Simulation summary

crystal & space group & case & method & remark & result & experiment \\
\hline
ZnTe$_{2}$O$_{6}$ & Pbcn & - & HSE & - & total magnetic moment per atom 0.00 μB/atom & - \\
Y$_{2}$AgO$_{4}$ & I4/mmm & - & r²SCAN & - & λ at the reflectance dip 550 nm; reflectance at the local minimum of the reflection spectrum 5 % & - \\
CrTi$_{2}$Te$_{4}$ & C2/m & - & r²SCAN & - & Cr local moment 3.63 Bohr magnetons; Ti local moment 1.04 Bohr magnetons & - \\
SrLaAg$_{10}$ & Pmmm & - & r²SCAN & - & strontium 4d density of states at the Fermi energy per eV per strontium atom 0.68; lanthanum 5d density of states at the Fermi energy per eV per lanthanum atom 1.53; lanthanum 4f density of states at the Fermi energy per eV per lanthanum atom 0.11; silver 4d density of states at the Fermi energy per eV per silver atom 0.063 & - \\
GdZnPO & R$\bar{3}$m & - & r²SCAN & - & average self-force constant of Gd 181 N/m; average self-force constant of Zn 100 N/m; average self-force constant of P 154 N/m; average self-force constant of O 141 N/m & - \\
(V$_{x}$Fe$_{1-x}$)$_{2}$O$_{3}$ (x = 0.75) & C2/c & random-alloy phase & r2SCAN+U & - & ΔH$_{f}$ -2.30 eV atom⁻¹ & - \\
Sr$_{2}$PdSi$_{3}$ & P6/mmm & - & r²SCAN & - & reflectance (λ = 450 nm) 34 %; reflectance (λ = 550 nm) 39 %; reflectance (λ = 633 nm) 35 %; reflectance (λ = 650 nm) 34 % & - \\
DyVO4 & I41/amd & - & GW (G0W0 from r2SCAN) & 4f levels left out & theoretical E$_{gap}$ 5.21 eV & band gap = 3.65 eV (powder, diffuse reflectance) \\
TiGa$_{3}$(101) (I4/mmm) grown on TeO$_{2}$(100) (P4$_{1}$2$_{1}$2) & - & - & r2SCAN+rVV10 & - & shortest interatomic distance across the interface 1.77 Å; interfacial dipole 0.74 eV & - \\
anhydrous magnesium sulfate & Cmcm & - & r²SCAN & - & average phonon frequency of the Mg atoms 298 cm⁻¹; average phonon frequency of the S atoms 706 cm⁻¹; average phonon frequency of the O atoms 538 cm⁻¹ & - \\
Cs$_{3}$CdI$_{5}$ & Pnma & - & r2SCAN and r2SCAN+rVV10 & - & electronic part of the relative permittivity (ε$_{el}$) 3.23; ionic dielectric constant 3.16; refr. index 1.80; birefringence δ 0.021; sub-bandgap reflectance 0.081; electronic dipole polarizability 43.8 Å³ per formula unit & - \\
Na$_{9}$LaSi$_{4}$S$_{12}$ & C2 & - & r²SCAN & - & mean atomic volume 22.0 Å³/atom & - \\